According to r2SCAN, Ag5Ni2Y4 (space group #10) has a field gradient Vzz (Ni) of 6.31 ×10²¹ V/m², a field gradient's asymmetry (Ni) of 0.48, a quadrupole coupling size (Ni) of 24.7 MHz and a highest NQR line (Ni) of 12.8 MHz.
At the r2SCAN+SOC level, electrons in Tl2PbZrS4 (space group C2/c) (remark: The undoped crystal's own electrons and holes change the coefficient by 10 μV/K or more up to 10¹⁸ per cm³ at 900 K, and the second set's often at heavier doping and lower temperature too. Those values hang on the gap, and on giving electrons and holes the same relaxation time. r2SCAN usually makes a gap too narrow. HSE06 gives these bands a gap of 1.19 eV) shows a Seebeck coefficient at 900 K (doping 1e+18 per cm³) of -511 μV/K, a Seebeck coefficient at 900 K (doping 1e+19 per cm³) of -331 μV/K, a Seebeck coefficient at 900 K (doping 1e+20 per cm³) of -160 μV/K and a Seebeck coefficient at 900 K (doping 1e+21 per cm³) of -56 μV/K.
At the r2SCAN level, CuSe7SiY3 (space group #173) (remark: signs depend on the cell's orientation) shows an ions' part of the Pockels coefficient (r13) of 1.08 pm/V, an ions' part of the Pockels coefficient (r33) of -0.24 pm/V, an ions' part of the Pockels coefficient (r51) of 0.28 pm/V and an ions' part of the Pockels coefficient (r41) of -0.05 pm/V.
According to r2SCAN+rVV10, melt-quenched amorphous Sn–In–Ga–Al–O (16.2 at.% Sn, 7.7 at.% In, 6.6 at.% Ga, 6.3 at.% Al and 63.2 at.% O) (remark: a learned potential made the glass) has a Cahill-Pohl minimum thermal conductivity at 300 K of 1.0 W/(m K), a Cahill-Pohl minimum thermal conductivity at high temperature of 1.2 W/(m K), a longitudinal speed of sound of 5.53 km/s and a transverse speed of sound of 2.91 km/s.
According to PBEsol+DMFT, the (001) surface of TiTaO4 (space group P2/c) (5.0 Å film) has a largest lasting moment of a d shell in the paramagnet of 0.400 μB, a largest instantaneous moment of a d shell of 1.280 μB and a mass enhancement of the quasiparticles of 1.745.
According to r2SCAN, GaGe4Ni3Sr2 (space group #115) has a permittivity at 633 nm (ε1) of -4.5 and a permittivity at 633 nm (ε2) of 15.
According to r2SCAN+SOC, AgFSSr (space group #129) has a undoped Seebeck coefficient (900 K) of -504 μV/K.
According to SG4, Bi3Sb2Se (space group Immm) has an energy of formation of -0.06 eV per atom.
According to r2SCAN+rVV10, an orthorhombic Co2Si(100)/hcp Lu(10-10) junction has a work of separation of 4.50 J/m², a shortest distance across of 2.34 Å and a contact potential of 0.399 eV.
At the r2SCAN level, Ca2GaIn3 (space group #25) shows a states at the Fermi level per eV per atom of its element (Ca 3d) of 0.44, a states at the Fermi level per eV per atom of its element (In 5s) of 0.044, a states at the Fermi level per eV per atom of its element (In 5p) of 0.31, a states at the Fermi level per eV per atom of its element (Ga 4s) of 0.058 and a states at the Fermi level per eV per atom of its element (Ga 4p) of 0.37.
According to an independent-particle absorption spectrum (r2SCAN+rVV10, shifted to HSE06's gap), CuGaMgSe3 (space group #8) has a calculated height of the onset of absorption above the band gap of 0.12 eV, a birefringence at 589 nm of 0.405 and a refractive index at 589 nm of 2.75.
According to r2SCAN+rVV10, an orthorhombic HfSi(001)/monoclinic YTaO4(010) junction (remark: this method failed a lab check: work of separation) has a work of separation of 1.22 J/m².
In experiments on unstrained O12Sc6W (R-3), the volume is 11.64 Å³/atom (diffraction). According to r2SCAN, O12Sc6W (space group #148) (under uniaxial strain of +1% in the [1-100] direction) has a volume of 11.5 Å³ per atom.
At the MACE-MPA-0 (machine-learned potential) level, BaO6PbTa2 (space group #123) shows a volume of 14.0 Å³ per atom.
At the PBEsol level, a PtSeTe(010) slab (space group #11) (slab thickness = 5.9 Å) shows a mean distance to the nearest neighbour of 2.504 Å, a distance between the film's outermost nuclei of 3.882 Å and a shortest distance between two atoms of 2.419 Å.
According to r2SCAN, monoclinic potassium erbium double tungstate has a highest phonon frequency of 950 cm-1, a highest longitudinal phonon frequency at gamma of 946 cm-1, a mean phonon frequency of 368 cm-1, a Debye temperature of the mean phonon frequency of 707 K, a widest phonon gap of 68 cm-1 and a zero point energy of 68.5 meV/atom.
At the r2SCAN level, In2LaSr (space group #123) shows a calculated band gap of 0.00 eV.
According to PBEsol, magnesium fluoride (space group #64) has a mean electron mass of 0.56 electron masses.
At the r2SCAN level, Cu3AsSe2S2 (space group Fmm2) shows a mean phonon frequency of 167 cm-1, a Debye temperature of the mean phonon frequency of 321 K, a widest phonon gap of 20 cm-1, a zero point energy of 31.1 meV/atom and an isochoric specific heat at 298 K of 0.383 J/(g K).
At the r2SCAN+rVV10 with HSE06 band edges level, O on F's site in Sn3F8 (space group P21/c) (site 4e at 0.31 0.04 0.14) shows a transition level above valence band (0/-1) of 1.92 eV and a transition level below conduction band (0/-1) of 2.58 eV.
At the r2SCAN+rVV10 level, InMnScTe3 (space group #63) shows an electrons per atom (filled shells, In 5p) of 1.1, an electrons per atom (filled shells, Te 5s) of 1.8, a band centre from the valence band top (filled shells, Te 5s) of -11.11 eV, an electrons per atom (filled shells, Te 5p) of 4.6 and a band centre from the valence band top (filled shells, Te 5p) of -2.64 eV.
According to HSE06, zinc on the gold site (Zn_{Au}) in Au4CaPd2 (space group #139) (1 of 16 replaced) has a density of states within about 0.4 eV of the Fermi level of 0.239 states/eV per atom.
According to r2SCAN, InMnV6 (space group #200) has an elastic constant (C11) of 299 GPa, an elastic constant (C12) of 84.8 GPa and an elastic constant (C44) of 74.5 GPa.
At the r2SCAN+rVV10 level, As2La6SbSe3 (space group #12) shows an energy of formation of -2.03 eV per atom.